Calculations on Pt2Cu2Al in I4/mmm with DFT-r2SCAN yield a net magnetic moment μ of 0.00 Bohr magnetons per atom. With DFT-PBEsol, we obtain for LiAu3 in Pm-3m, cubic a density of states N(E) averaged over approximately EF ± 0.2 eV of 0.311 states/eV per atom, an average Fermi velocity of 7.340 10⁵ m/s, a VRH shear modulus G of 35.46 GPa, a VRH-averaged elastic modulus E of 97.51 GPa, a stiffness matrix element C11 of 161.3 GPa and a stiffness matrix element C12 of 114.4 GPa. With DFT (LDA), we obtain for SnSi3 in P3m1 an average volume per atom of 22.6 A^3/atom. With DFT-PBE, we obtain for EuIr4B4 in P42/n, tetragonal a modulus of elasticity in shear of 76.4 GPa and a modulus of elasticity in tension of 206 GPa. With DFT-r2SCAN, we obtain for MnP-type platinum monogermanide an enthalpy of formation of -0.47 eV/atom. Experimentally, it has a formation enthalpy of -0.47 eV per atom (by direct synthesis calorimetry). With DFT-HSE06, we obtain for SrCaSi in Pnma, orthorhombic a calculated Eg (direct) of 0.84 eV. With DFT-PBEsol, we obtain for CaF2-type nickel disilicide (shear strain of +3% between the [001] and [110] directions) (remark: without LO-TO splitting) a highest phonon wavenumber at q = 0 (without LO–TO splitting) of 341 cm⁻¹. Calculations on LiBi2Sb in P4/mmm, tetragonal with r2SCAN+rVV10 yield an enthalpy of formation of -0.13 eV/atom.